Calculated properties

[r2SCAN+rVV10] monoclinic mercuric cyanamide in P21/c: compression modulus = 44 GPa
[r2SCAN+rVV10] alpha-stannous sulfide: compression modulus = 32 GPa [expt.: bulk modulus 36.6 GPa (synchrotron powder XRD under pressure)]
[DFT-r2SCAN] Ti3ON in C2/m: compression modulus = 208 GPa
[SevenNet-l3i5 (machine-learned potential)] GdAlH6 in R-3m: compression modulus = 68 GPa
[DFT-r2SCAN] LaTi2Si2C in P4/mmm: compression modulus = 135 GPa
[DFT-r2SCAN] Ca2AuGa2 in C2/m: compression modulus = 56 GPa
[DFT-r2SCAN] tetragonal MnCo2Ga4 in P4/mmm: compression modulus = 110 GPa
[r2SCAN+D4] tetragonal HfTiSi2Te2 in P4mm: compression modulus = 50 GPa
[DFT-r2SCAN] tetragonal ordered PtSe0.25S0.75 in P-4m2: compression modulus = 137 GPa
[DFT-r2SCAN] ilmenite-type zinc metatitanate: compression modulus = 194 GPa
[DFT-r2SCAN] trigonal CoRhSb2 in P-3m1: compression modulus = 126 GPa
[DFT-PBEsol] trigonal Tl2Sc6Sb3Te6 in P-31m: compression modulus = 38 GPa
[DFT-r2SCAN] hexagonal YScPt4Ga2 in P-6m2: compression modulus = 151 GPa
[DFT-r2SCAN] rhombohedral InGa3Al3P7 in R3m: compression modulus = 85 GPa
[DFT-r2SCAN] monoclinic CsBiO2 in C2/c: compression modulus = 23 GPa
[DFT-r2SCAN] Sr3Pt2In3 in C2/m: compression modulus = 43 GPa
[DFT-r2SCAN] tetragonal Pd4Se in P-421c: compression modulus = 149 GPa
[r2SCAN+rVV10] rhombohedral bismuth arsenide in R3m: compression modulus = 46 GPa
[r2SCAN+rVV10] tetragonal Na2BaS4 in I4/mcm: compression modulus = 39 GPa
[DFT-PBEsol] orthorhombic SrLi2Pt in Cmcm: compression modulus = 34 GPa
[DFT-r2SCAN] trigonal Sc4Pt2Cu3 in P-3m1: compression modulus = 105 GPa
[DFT-r2SCAN] tetragonal MgV4Ir5 in P4/mmm: compression modulus = 233 GPa
[DFT-PBEsol] tetragonal LaZrCo2 in P4/mmm: compression modulus = 113 GPa
[DFT-PBEsol] trigonal AlIn5P6 in P-31m: compression modulus = 86 GPa